crystal & symmetry & system & method & remark & result & expt. \\
\hline
ZnCsSb₂ & P2₁/c, No. 14 & - & DFT (r2SCAN) & - & bulk modulus 14 GPa; shear modulus 7 GPa; tensile modulus 18 GPa & - \\
AlCu3 & P-6m2 & - & RPBE & - & density of states within about 0.2 eV of the Fermi energy 0.224 states/eV per atom; average Fermi velocity 8.634 10⁵ m/s & - \\
Al4N3P & P-6m2 & - & DFT-PBEsol & doubtful: the gap is so narrow that the bands may be inverted & reciprocal of the direction-averaged inverse hole effective mass 0.086 m_e & - \\
BiSc₃O₆ & R3, No. 146 & - & hybrid DFT (HSE06) & - & calculated E_g^dir 4.181 eV & - \\
TaCuNa₂S₄ & I4̄2m, No. 121 & - & DFT (r2SCAN) & - & magnetic moment 0.0 Bohr magnetons per atom & - \\
PdHf₂H₂ & I4/mmm, No. 139 & - & DFT (r2SCAN) & - & D_calc 12.40 g/cc; energy of cohesion 4.85 eV atom⁻¹; electronic density of states at the Fermi level N(E_F) 0.71 per eV per atom & - \\
SnCu₂Tl₂Se₄ & P4₂/mcm, No. 132 & - & r2SCAN+rVV10 & - & magnetic moment 0.0 Bohr magnetons per atom & - \\
NaSbSe₂ & C2/c, No. 15 & - & HSEsol & - & cell volume per atom 26 Å³/atom & - \\
half-Heusler NiTiSi & - & -1.2% uniaxial strain along [001] & DFT-PBEsol & - & softest optical mode frequency at q = 0 (negative if unstable) 307.6 cm-1; lattice thermal conductivity at 300 K, averaged over x, y and z 37.06 W/m·K; lattice contribution to the thermal conductivity normal to the c axis at 300 K 36.64 W/m·K; lattice thermal conductivity κ_L along c at 300 K 37.91 W/m·K; Tr(κ_L)/3 at 300 K with zero isotopic mass variance 42.26 W/m·K & - \\
wurtzite AlN & P63mc & +1% biaxial strain in the (10-10) plane & DFT-PBEsol & - & calculated E_g^dir 3.998 eV & unstrained AlN (wurtzite, P63mc): band gap 6.2 eV (298 K) \\
CoPtO₂ & R3̄m, No. 166 & +1.5% biaxial strain in the (0001) plane & DFT (r2SCAN) & - & calculated band gap 0.0 eV & unstrained CoPtO2 (delafossite 3R, R-3m): band gap 0 eV (metallic, no gap) \\
Bi₄Pb₂Sb₂Te₁₁ & R3̄m, No. 166 & - & DFT (r2SCAN) & - & calculated band gap 0.6 eV & - \\
spinel CrMn₂O₄ & Fd3̄m, No. 227 & - & r2SCAN+U & - & maximum local magnetic moment 4.16 Bohr magnetons & - \\
FeNbAs & F4̄3m, No. 216 & - & hybrid DFT (HSE06) & - & calculated band gap 1.4 eV & - \\
NbAsO₅ & P4/nmm, No. 129 & Mo_As center, 1 in 4 & DFT (r2SCAN) & - & calculated energy of the lowest unoccupied state relative to the highest occupied state 0.000 eV & - \\
α-BiB₃O₆ & - & - & rev-vdW-DF2 & - & D_calc 4.97 g/cc; formation energy with respect to competing phases 34 meV per atom & density 4.896 g/cm³ \\